First-principles data

formula  space group  theory  remark  ΔH$_f$ [eV per atom]  experiment
MnPt$_7$  No. 139  PET-OMat-S (machine-learned potential)  -  -0.20  -
K$_2$GdF$_5$  No. 62  r²SCAN  -  -3.72  -
AgAuS$_2$  No. 12  r2SCAN+rVV10  -  -0.10  -
Ba$_2$Ru$_2$O$_7$  No. 227  r²SCAN  -  -1.74  -
cubic Laves phase ZrCr$_2$  -  GGA-PBEsol  -  -0.04  -
CaCu$_2$Se$_2$  No. 164  SCAN  doubtful: it includes the strain energy of another functional's geometry  -0.93  -
ordered IrMoSi$_{1.5}$Ge$_{0.5}$  No. 99  vdW-DF-cx  doubtful: it includes the strain energy of another functional's geometry  -0.21  -
Ti$_2$Fe$_3$Si  No. 194  r²SCAN  -  -0.49  Ti2Fe3Si (alloy, P63/mmc): formation enthalpy = -335.4 kJ/mol, or -0.5794 eV/atom (isoperibolic calorimetry)
Ge$_4$SO$_7$  No. 146  GGA-PBEsol  -  -1.20  -
Pb$_2$AsI  No. 160  MACE-MPA-0 (machine-learned potential)  -  -0.34  -
MgZn$_2$Se$_3$  No. 119  PET-OMat-S (machine-learned potential)  -  -0.88  -
AgHgUBr6  P-31c  r2SCAN+rVV10  -  -1.00  -
Ca2MgRh3As4  P-4m2  r²SCAN  -  -0.82  -
CsTlZnBr$_4$  No. 11  r2SCAN+rVV10  -  -1.35  -
BaAu2In5  C2/m  r²SCAN  -  -0.47  -
TiC  No. 194  r²SCAN  -  -0.60  TiC (Fm-3m): formation enthalpy = -183.4 kJ/mol, or -0.9504 eV/atom (298 K)